formula & symmetry & system & method & remark & result & experiment \\
\hline
Al1 Nb1 Pt1 & Pnma & - & r²SCAN & - & mass density 10.97 g/cm³; cohesive energy 5.99 eV atom⁻¹; total DOS at the Fermi energy 0.28 per eV per atom & - \\
Ba1 Br2 N2 Sr3 & Pm & - & DFT-LDA & doubtful & harmonic average of the effective mass of holes over crystal directions 7.001 m0 & - \\
BN & F-43m & +1.2% uniaxial strain along [001] & GGA-PBEsol & - & atomic volume 5.9 Å³/atom & unstrained BN (F-43m): volume 5.91 Å³/atom (diffraction) \\
Cl1 H1 Pb1 & P4/nmm & keeping the PbFCl lattice & GGA-PBE & - & average electron effective mass 0.28 m0 & - \\
K2 P2 Si1 & Ibam & - & r2SCAN+rVV10 & - & pressure coefficient of the mean refractive index 11.93 10⁻³ per GPa; maximum stress-optic constant C 28.5 per TPa; largest longitudinal-mode acousto-optic figure of merit 17.96 10⁻¹⁵ s³/kg; maximum Brillouin figure of merit n⁷p²/(ρv) 977 10⁻⁹ m² s/kg & - \\
C1 Hf1 Si1 Zr1 & P4/mmm & - & SevenNet-0 (machine-learned potential) & - & lowest zone-center optical phonon frequency (negative if imaginary) -169.7 1/cm & - \\
rock-salt CaS & - & ε_biax = -0.8% in the (111) plane & GGA-PBEsol & - & lowest zone-center optical phonon frequency (negative if imaginary) 235.9 1/cm; average lattice thermal conductivity at room temperature 29.91 W m⁻¹ K⁻¹; lattice thermal conductivity κ_⊥ (normal to c) at room temperature 29.88 W m⁻¹ K⁻¹; c-axis lattice thermal conductivity at room temperature 29.98 W m⁻¹ K⁻¹; average κ_L at room temperature (isotopically pure) 32.17 W m⁻¹ K⁻¹ & - \\
Nd1 Sb1 Te3 Y1 & Pmm2 & - & r²SCAN & 4f levels left out & calculated E_gap 0.00 eV & - \\
Hf1 Se1 Te1 & P3m1 & nanosheet, 1 layer thick & PBE+D3(BJ) & - & cleaving energy 0.46 J/m² & - \\
I1 Ir1 Te1 & P-3m1 & - & r2SCAN+rVV10 & - & atomic volume 27.3 Å³/atom & - \\
ReTcB4 & Pmmn & compare: mixture & GGA-PBEsol & - & V_PBEsol 8.92 Å³/atom; formation energy calculated with the PBEsol functional -0.477 eV atom⁻¹ & - \\
MnCr2O4 & Fd-3m & neutral Cr-on-Mn antisite, 28-atom cell & HSEsol & - & calculated E_gap (HOMO-LUMO) 2.373 eV; total magnetic moment per cell 5 μB; maximum local spin moment 4.475 μB & - \\
rock-salt BaTe & - & -0.75% axial strain in the [110] direction & WC & doubtful & average electron effective mass 0.35 m0 & - \\
L12 TiPd3 & - & - & GGA-PBEsol & - & average DOS within approximately ±0.2 eV of the Fermi level 0.574 states/eV per atom; average v_F 2.061 10⁵ m/s; modulus of rigidity (Hill average) 100.3 GPa; Young's modulus E in the Hill approximation 259.4 GPa; stiffness matrix element C11 302.2 GPa; stiffness matrix element C12 161.3 GPa & - \\
O3 Pd1 Sr2 & Immm & - & GGA-PBE & - & calculated E_gap 0.18 eV & - \\
Hf1 N1 Ti2 & Cmmm & - & PET-OMat, Reuss's bound at 300 K (on a structure that the potential relaxed and DFT didn't) & - & bulk modulus in the Reuss approximation at room temperature computed with a machine-learned force field 135 GPa & - \\
Ca1 F3 Ni1 & Pm-3m & - & GGA-PBEsol & - & lowest zone-center optical phonon frequency (negative if imaginary) -175.2 1/cm & - \\
Cu1 Mn2 Rh1 & I4/mmm & - & r²SCAN & - & formation energy per atom -0.33 eV atom⁻¹ & - \\
In1 N2 P1 & - & nanosheet, bilayer, one layer rotated by 180°, N directly above N & DFT-LDA & - & average DOS within approximately ±0.2 eV of the Fermi level 0.227 states/eV per atom; interlayer binding energy E_b of the two sheets 0.165 J/m² & - \\
As1 B2 Sb1 & P-4m2 & - & GW (G0W0 from PBE) & - & calculated lowest direct bandgap 1.364 eV & - \\
Bi1 Pt2 Sb1 & P-6m2 & - & r²SCAN & - & hyperbolic bandwidth 0.00 eV; C* (CIE L*C*h) 5; L* 86; redness (a*) 1; CIE b* 5; minimum plasma frequency over polarization directions 6.34 eV & - \\
rhombohedral LaAlO3 & - & ε_biax = -0.5% in the (0001) plane & PET-OMat-S (machine-learned potential) & - & E(ε) − E(0) 0.720 meV per atom; average in-plane stress (tensile positive) -2.093 GPa & - \\
MgCuP & P63/mmc & - & PET-OMat-S (machine-learned potential) & without LO-TO splitting & highest optical phonon frequency at Γ 324 1/cm & - \\
hexagonal close-packed Mg & - & ε_biax = -3% in the (0001) plane & GGA-PBEsol & - & ρ_ab (phonon-limited, 300 K) 4.064 uOhm cm; phonon-limited resistivity along the c axis at room temperature 2.851 uOhm cm; λ_e-ph 0.224; 300 K electron mean free path 28.07 nm & unstrained Mg (hcp, P63/mmc): resistivity 4.5 μΩ cm (in the basal plane, 293 K), resistivity 3.9 μΩ cm (along c, 293 K), electron–phonon coupling constant 0.29 (tunnelling, proximity tunnel effect) \\